Calculated properties

HSE06+D3(BJ) predicts that InSbSe$_{4}$ (P1, #1) has a computed bandgap of 0.00 eV.
HSEsol predicts that AlAsO$_{4}$ (C222$_{1}$, #20) ((001) in-plane biaxial strain of -3%, no out-of-plane cell relaxation) has a computed bandgap of 6.16 eV.
As measured, BaS3 (P-421m) has a band gap of 2.51 eV (nanostructure, diffuse reflectance). hybrid DFT (HSE06) predicts that BaS$_{3}$ (P-42$_{1}$m, #113) has a computed bandgap of 2.47 eV.
HSEsol predicts that Sr3Ga2O6 (R-3c) has a computed bandgap of 3.94 eV.